MgHgTe₂ (space group No. 160)
functional: r2SCAN
lowest ω_opt(Γ) (< 0 if imaginary): 26.50 1/cm
average κL at 300 K: 2.058 W/m·K
300 K lattice thermal conductivity (LTC) transverse to the c axis: 2.346 W/m·K
κL,c(300 K): 1.482 W/m·K
direction-averaged lattice contribution to the thermal conductivity at 300 K with every element isotopically pure: 2.076 W/m·K

hexagonal molybdenum phosphide
functional: r2SCAN
average volume per atom: 14 A^3/atom
experiment: volume = 14.35 Å³/atom (diffraction)